DFT results

Task: estimate the r2SCAN+rVV10 result for As2S3O12 (space group P21/c).
Answer: computed lowest direct bandgap 5.32 eV

Task: estimate the DFT-HSE06 result for LaHO (lanthanum oxyhydride) (space group P4/nmm, #129).
Answer: computed lowest direct bandgap 3.69 eV and computed energy gap including spin-orbit interaction 3.41 eV

Task: estimate the r2SCAN+rVV10 result for NaTlIBr (space group R3m).
Answer: computed lowest direct bandgap 3.54 eV and computed energy gap including spin-orbit interaction 2.51 eV

Task: estimate the DFT-HSE06 result for GeSi (space group R$\bar{3}$m, #166).
Answer: computed lowest direct bandgap 1.19 eV and computed energy gap including spin-orbit interaction 0.85 eV
Experimentally, Si0.5Ge0.5 (alloy, amorphous) has an optical gap of 1.45 eV (film, hydrogenated a-Si,Ge:H, about 50 at.% Ge, glow discharge, Tauc plot).

Task: estimate the DFT-HSE06 result for SrCdMn$_{2}$F$_{8}$ (space group Cmmm, #65).
Answer: computed lowest direct bandgap 4.39 eV

Q: What does DFT-HSE06 give for SrAu2Br8 (space group I422)?
A: The computed lowest direct bandgap is 1.67 eV, the computed energy gap including spin-orbit interaction is 1.48 eV and the computed minimum direct band gap with spin-orbit coupling is 1.66 eV.

Task: estimate the DFT-HSE06 result for Na$_{2}$Ni$_{3}$O$_{6}$ (space group P$\bar{1}$, #2).
Answer: computed lowest direct bandgap 0.22 eV

Q: What does r2SCAN+U give for Mg$_{2}$VO$_{3}$ (space group P$\bar{3}$m1, #164)?
A: The computed lowest direct bandgap is 2.69 eV.

Q: What does LC-ωPBE give for BaLa2In2S7 (space group Pbam) (on the r2SCAN structure)?
A: The computed lowest direct bandgap is 6.96 eV.

Task: estimate the r2SCANh result for CuTaO$_{3}$ (space group R$\bar{3}$c, #167).
Answer: computed lowest direct bandgap 1.76 eV, mass per unit volume 8.87 g/cc and energy above the lowest-energy combination of other phases 77 meV per atom
Experiment gives it a band gap of 2.23 eV (powder, diffuse reflectance).

Task: estimate the DFT-HSE06 result for RbNpSnTe3 (space group P21/m).
Answer: computed lowest direct bandgap 1.17 eV

Task: estimate the HSE06+D3 result for chalcopyrite copper aluminum sulfide (space group I$\bar{4}$2d, #122).
Answer: computed lowest direct bandgap 3.13 eV, mass per unit volume 3.58 g/cc and energy above the lowest-energy combination of other phases -50 meV per atom
As measured, CuAlS2 (I-42d) has a band gap of 3.5 eV (chalcopyrite, direct) and a density of 3.45 g/cm³.

Task: estimate the DFT-HSE06 result for Zn$_{3}$Mn$_{6}$O$_{16}$ (space group P2$_{1}$, #4).
Answer: computed lowest direct bandgap 1.48 eV

Q: What does DFT-HSE06 give for C$_{6}$H$_{4}$B$_{2}$O$_{4}$ (space group Pbca, #61)?
A: The computed lowest direct bandgap is 4.80 eV and the computed energy gap including spin-orbit interaction is 4.80 eV.

Q: What does DFT-HSE06 give for CsLiP2O6 (space group Fdd2)?
A: The computed lowest direct bandgap is 7.29 eV and the computed energy gap including spin-orbit interaction is 7.29 eV.

Q: What does DFT-r2SCAN give for Zn$_{2}$PdF$_{6}$ (space group P$\bar{3}$1m, #162)?
A: The computed lowest direct bandgap is 2.41 eV.